At the r²SCAN level, Y2In2S (R-3m, rhombohedral) shows a unit cell dimension a of 3.740 Å, a unit cell dimension c of 32.87 Å, a crystallographic density D_x of 5.499 g/cm^3, an average nearest-neighbor distance of 2.752 Å, a shortest center-to-vertex distance in the Y coordination polyhedron of 2.710 Å and a longest center-to-vertex distance in the Y coordination polyhedron of 2.710 Å.
At the RPBE level, EuGe2-type SrGe2 shows a unit cell dimension a of 4.213 Å and a unit cell dimension c of 5.267 Å. In the lab, it shows a = 4.104, c = 5.165 Å (experimental value quoted from Evers et al.).
According to r²SCAN, a substitutional aluminum impurity at the tin site (Al(Sn)) in Zr5GaSn3 (P63/mcm, hexagonal) (1 in 12) has a unit cell dimension a of 8.679 Å, a unit cell dimension c of 5.884 Å, a ⟨d⟩ from the doped site to its 9 NNs of 3.012 Å and a ΔV/V (per-atom volumes) of -0.491 %.
At the GGA-PBEsol level, NbCrP (P-62m, hexagonal) shows a unit cell dimension a of 6.375 Å, a unit cell dimension c of 3.338 Å, a crystallographic density D_x of 7.459 g/cm^3, an average nearest-neighbor distance of 2.416 Å and a closest atom–atom distance of 2.299 Å.
At the r²SCAN level, a substitutional silicon impurity at the iridium site (Si(Ir)) in A15 Nb3Ir (12.5% Si) shows a unit cell dimension a of 5.140 Å, a ⟨d⟩ from the doped site to its 12 NNs of 2.836 Å and a ΔV/V (per-atom volumes) of -0.434 %.
According to r²SCAN, MnCo2Pt9 (P4/mmm, tetragonal) has a unit cell dimension a of 3.879 Å, a unit cell dimension c of 11.68 Å, a crystallographic density D_x of 18.22 g/cm^3 and an average nearest-neighbor distance of 2.736 Å.
According to GGA-PBEsol, Bi2Sn3As6 (Cm, monoclinic) has a unit cell dimension a of 7.121 Å, a length of lattice vector b of 4.108 Å and a unit cell dimension c of 18.61 Å.
At the HSE level, Ba2SiO4 (P21/m, monoclinic) shows a unit cell dimension a of 5.845 Å, a length of lattice vector b of 5.722 Å, a unit cell dimension c of 7.792 Å, a crystallographic density D_x of 4.799 g/cm^3, an average nearest-neighbor distance of 1.923 Å and an angle between the a and c axes of the conventional cell of 103.1 °. As measured, Ba2SiO4 (Pnma) has a density of 5.48 g/cm³ (Eu2+-activated phosphor).